First-principles data

crystal & symmetry & case & method & result & expt. \\
\hline
Mo$_{6}$PtGa & Pm$\bar{3}$ & - & HSE06 hybrid DFT & computed band gap 0.00 eV & - \\
Zr$_{3}$TaNi$_{2}$ & Fmm2 & - & r2SCAN meta-GGA & bare intraband plasma frequency ħω_p 3.14 eV; smallest eigenvalue of the unscreened plasma frequency tensor 2.98 eV; ħω of the lowest plasmon 17.62 eV; negative of the ratio of the real to the imaginary part of the permittivity at 633 nm 0.38; α$_{s}$ (opaque sample) 34 %; luminous transmittance of a 10 nm thick film 21 % & - \\
MnFe2Si & Fm-3m & -1.5% uniaxial strain along [001] & DFT (PBEsol) & volume per atom 10.5 Å³ per atom & unstrained MnFe2Si (Fm-3m): volume = 10.92 Å³/atom (diffraction) \\
Mg$_{3}$AsN & P4/mbm & - & r2SCAN meta-GGA & N quadrupolar coupling constant C$_{Q}$ (absolute value) 0.020 MHz; frequency of the uppermost N NQR line 0.015 MHz & - \\